Formula  Symmetry  Case  measured  Method  Remark  Result
CaC2-type barium carbide  -  -  -  derived from G₀W₀@HSE06  -  ΔEg (G₀W₀ − HSE06) 1.40 eV
Ta2O3F4  P4/m  -  -  HSE  -  optical dielectric constant 2.57; lowest optical phonon frequency at Γ 38 cm⁻¹; highest optical phonon frequency for q → 0 including the nonanalytic term 1026 cm⁻¹
Sn3Se2Te  P-3m1  -  -  r²SCAN  -  calculated band gap Eg 0.00 eV
TiNbCo6  P-6m2  -  -  r²SCAN  -  lowest zone-centre optic mode frequency (negative when imaginary) 142.9 cm⁻¹
CrGeS3  R-3  -  -  GGA-PBE  -  largest atomic magnetic moment 2.63 μB; spontaneous magnetization 0.00 T; ferromagnetic stabilization energy relative to the lowest competing magnetic order -27 meV per magnetic atom
Fe3AlH  Pm-3m  -  -  r²SCAN  -  magnetization M 1.46 μ_B/atom
beta-tin  I41/amd  (001) plane strained biaxially by +1.6%  -  WC  -  lowest zone-centre optic mode frequency (negative when imaginary) 28.95 cm⁻¹
CdScZrF9  P3m1  -  -  r²SCAN  -  formation energy per atom -3.69 eV/atom
Y2PBr2  P-3m1  -  -  optB86b-vdW  -  volume 26.6 A^3/atom
half-Heusler LiMgBi  -  -  -  r²SCAN  -  volume 25.9 A^3/atom
vanadium diselenide (VSe2)  -  Sb_V defect in a sheet, in-plane biaxial strain ε = +1.6%, substitution fraction 1/12  -  GGA-PBEsol  not the ground state  lattice parameter along the a axis 3.313 Å; thickness t measured between outermost atomic centres 3.238 Å; average bond length at the dopant site (6 nearest neighbors) 2.607 Å; relative change in area per atom 0.000 %
MgSb2I2  R-3m  temperature: 300, bands: hse06, carriers: holes, doping: 19  -  derived from HSE06 and from r2SCAN's bands fitted to HSE06's (with spin-orbit coupling)  -  calculated fundamental gap including spin–orbit effects 1.56 eV
CuTiS2  P63mc  -  -  PBEsol with the coupling to phonons  -  electronic specific heat coefficient γ 8.34 mJ/(mol K²)
scheelite-type NaO4I  -  -  volume = 14.18 Å³/atom (diffraction)  SevenNet-0 (machine-learned potential)  -  volume 15.1 A^3/atom
Ta2TiC3  I4/mmm  -  -  GGA-PBEsol  -  lattice parameter along the a axis 3.116 Å; unit cell dimension c 13.19 Å; mass per unit volume 11.56 g/cm^3; average nearest-neighbor distance ⟨dNN⟩ 2.164 Å; closest atom–atom distance 2.153 Å
crystal of GaP with zinc doping of 10^16.75 per cm³, thermally annealed at 550 °C following 850 °C growth at anion share 0.3 under hydrogen at 10^−1 bar  -  -  -  HSE (33% exact exchange) defect energies in mass action  -  log10 p (cm^-3) 16.73; base-10 logarithm of the equilibrium solubility in cm⁻³ 19.10; thermodynamic supersaturation -0.982 eV